compound & symmetry & case & functional & remark & result & observed \\
\hline
PbGeTe2 & R-3m & - & r²SCAN shifted to the HSE06 gap+SOC & - & ordinary index no at 589 nm (E ⊥ c) 4.07; refractive index along the c axis at 589 nm 4.08 & - \\
K2CuP2O7 & Pnma, No. 62 & - & DFT (r2SCAN) & - & energy offset ΔE to the next same-spin valence band 0.00 eV & - \\
Cr2S3 (chromium sulfide) & P2_1/m, No. 11 & - & hybrid DFT (HSE06) & - & computed energy band gap 1.65 eV & Cr2S3 (phase not stated): band gap 0.9 eV (n-type) \\
Cs2RbMn2Cl7 (cesium rubidium manganese chloride) & I4/mmm, No. 139 & - & r²SCAN+U+rVV10 & - & energy offset ΔE to the next same-spin valence band 0.00 eV & - \\
Ba2Ti4O9F2 & C2/m, No. 12 & Cr substituting for Ti (Cr_Ti), 4i site at (0.17, 0, 0.23) & hybrid DFT (HSE06) & - & double donor level (2+/+) above Ev 0.80 eV; double donor level (2+/+) below Ec 3.31 eV; donor level (+/0) above Ev 1.58 eV; donor level (+/0) below Ec 2.54 eV; acceptor level (0/-) above Ev 1.96 eV; acceptor level (0/-) below Ec 2.15 eV & - \\
4H-SiC & - & Cl–vacancy complex (Cl_C–V_C) & DFT (r2SCAN) & Cl_C–v_C(0) has rearranged away from the named sites & pairing energy (Cl_C (q = 0) + V_C (q = 0) → (Cl_C–V_C) (q = 0), energy released on pairing) 2.95 eV & - \\
ordered Mo0.5W0.5N2 & P-6m2, No. 187 & (2+2) SL & DSH & - & computed energy band gap 1.24 eV & - \\
RbCu2VS4 & Ama2 & - & hybrid DFT (HSE06) & - & wavenumber of the lowest-lying optical phonon at the Brillouin zone centre (negative if imaginary) 38.70 cm-1 & - \\
Y2CBr2 & R-3m, No. 166 & sheet, 3 monolayers & r²SCAN+D3(BJ) & - & energy of cleavage 0.26 J/m² & - \\
CuGaCr4Se8 & F-43m & (311) surface & DFT (r2SCAN) & - & E_surf 0.61 J/m² & - \\
cubic GaAs(110)/cubic CuBr(110) interface & - & - & r²SCAN+rVV10 with HSE06 band edges & - & valence band offset of GaAs with respect to CuBr 0.617 eV; conduction band offset of GaAs with respect to CuBr -0.264 eV & the interface of GaAs with CuBr: valence band offset 0.85 eV (in size, photoemission), conduction band offset 0.74 eV (in size, photoemission) \\
stannite Cu2CdSnS4 & - & F substituting for S (F_S), at the defect's most favorable μ limit & r²SCAN with HSE06 band edges & - & E_form (EF at midgap) 1.02 eV & - \\
cubic Na3OCl(110)/cubic GaAs(110) interface & - & - & r²SCAN+rVV10 with HSE06 band edges & - & valence band offset of Na3OCl with respect to GaAs -1.03 eV; conduction band offset of Na3OCl with respect to GaAs 1.33 eV & - \\
WNiP2 (tungsten nickel phosphide) & P6_3/mmc, No. 194 & - & DFT (r2SCAN) & - & plasma frequency ωp 3.50 eV; rms band velocity at the Fermi level 5.18 ×10⁵ m/s; interconnect figure of merit ρλ 21.1 ×10⁻¹⁶ Ω m²; minimum unscreened plasma frequency 3.42 eV; maximum plasma frequency 3.65 eV; figure of merit ρλ along the optimal transport axis 20.0 ×10⁻¹⁶ Ω m² & - \\
C14H15BrINO2 & P-1, No. 2 & - & r²SCAN+rVV10 & - & N 2p electron count per atom (filled states) 3.6; VBM-referenced center of mass of the occupied N 2p partial DOS -6.47 eV; I 5p electron count per atom (filled states) 4.9; VBM-referenced center of mass of the occupied I 5p partial DOS -2.20 eV; Br 4p electron count per atom (filled states) 5.0; VBM-referenced center of mass of the occupied Br 4p partial DOS -3.13 eV & - \\
TlPb2InCl8 (thallium lead indium chloride) & P2/m, No. 10 & - & r²SCAN+rVV10 & - & density of states effective mass for electrons 2.1 m0; electron effective density of states (Nc) at room temperature 7.8e+19 cm^-3; splitting between the lowest and second-lowest conduction bands 0.97 eV; hole eff. mass 1.6 m0; valence band DOS mass 3.3 m0; Nv at room temperature 1.5e+20 cm^-3 & - \\
TiVSb (titanium vanadium antimonide) & Pmmn, No. 59 & - & DFT (r2SCAN) & - & CIE L* 77; CIE a* 1; b* 0.00; CIELAB chroma C* 1 & - \\
C12H7FO3 & P-1 & - & r²SCAN+rVV10 & - & volume 9.3 A^3/atom & volume 9.90 Å³/atom (120 K, diffraction) \\
Ca2ScC3 & Immm & - & DFT (PBEsol) & - & computed energy band gap 0.00 eV & - \\
rutile MoO2 & P42/mnm & - & r²SCAN+U & - & Mo 4d electron count per atom (filled states) 3.7; barycentre of the filled part of the Mo 4d band referenced to the Fermi energy -4.05 eV; O 2p electron count per atom (filled states) 4.9; barycentre of the filled part of the O 2p band referenced to the Fermi energy -4.62 eV & - \\
Zr-Ag compound Zr3Ag & Imm2, No. 44 & - & DFT (r2SCAN) & - & partial DOS of Zr 4d states at EF per eV and Zr atom 1.18; partial DOS of Ag 4d states at EF per eV and Ag atom 0.092 & - \\
Mg4IrCu & I422 & at 5 GPa & DFT (PBEsol) & - & density of states N(E) averaged over approximately EF ± 0.2 eV 0.218 states/eV per atom & - \\
ZnTiF6 (zinc titanium fluoride) & C2/m, No. 12 & - & DFT (r2SCAN) & - & wavenumber of the lowest-lying optical phonon at the Brillouin zone centre (negative if imaginary) -36.10 cm-1; ⟨ε∞⟩ 2.463; static refractive index n(0) averaged over directions 1.569 & - \\
C16H24Cl4N2Pd & C2, No. 5 & - & r²SCAN+rVV10 & - & a-axis hole effective mass 3.8 m0; mh* along b 10 m0 & - \\
C18H38N4O8 & P-1, No. 2 & - & r²SCAN+rVV10 & - & mean atoms-in-molecules (AIM) basin volume for C 7.4 Å³; mean atoms-in-molecules (AIM) basin volume for H 5.0 Å³; mean atoms-in-molecules (AIM) basin volume for O 18.0 Å³; mean atoms-in-molecules (AIM) basin volume for N 13.7 Å³ & - \\
La3Ce2PuN6 & C2/m & - & DFT (r2SCAN) & - & product of resistivity and electron mean free path along the least favourable axis 37.4 ×10⁻¹⁶ Ω m²; transport spin polarization Pt -56 % & - \\
KLiAl2Si2 (potassium lithium aluminum silicide) & P4mm, No. 99 & - & SevenNet-0 (machine-learned potential) & - & single-crystal elastic constant C44 4.38 GPa; Poisson's ratio from the Hill-averaged bulk and shear moduli 0.318; speed of sound (longitudinal, polycrystalline) 4.164 km/s; shear sound speed (polycrystalline) 2.152 km/s; ΘD (elastic) 250.6 K & - \\
Ti-Nb compound TiNb & Pmmn, No. 59 & - & PET-OMat-S (machine-learned potential) & - & G_VRH 13.51 GPa; modulus of elasticity (Hill average) 39.06 GPa; Poisson's ratio from the Hill-averaged bulk and shear moduli 0.446; speed of sound (longitudinal, polycrystalline) 4.591 km/s; shear sound speed (polycrystalline) 1.431 km/s; ΘD (elastic) 186.1 K & Ti0.5Nb0.5 (alloy): Debye temperature 236 K (calorimetric, read from smoothed curve through measured alloy data); Ti0.5Nb0.5 (alloy, β, Im-3m): Young's modulus 85 GPa (polycrystal, annealed 800 °C, water quenched) \\
tetragonal Heusler Rh2FeSn & - & - & DFT (r2SCAN) & - & volume 14.9 A^3/atom & - \\
Hf-Nb-Zn compound HfNbZn4 & F-43m, No. 216 & - & DFT (r2SCAN) & - & D(EF) 0.51 per eV per atom & - \\
Ca-Mn-Sn compound CaMnSn & P4/nmm, No. 129 & (101) surface, Ca termination above Mn, from the bulk band edges & DFT (r2SCAN) & - & surface ionization potential 2.47 eV & - \\
epsilon-InSe & P-6m2, No. 187 & Sn substituting for Se (Sn_Se) (site 1 of 2), 1 in every 16 substituted & r²SCAN+D3(BJ) & doubtful: the moment doesn't fit the electron count, so bands are partly filled on this k-mesh & total magnetic moment per cell 1.778 μ_B; largest atomic spin magnetic moment 0.438 μ_B & - \\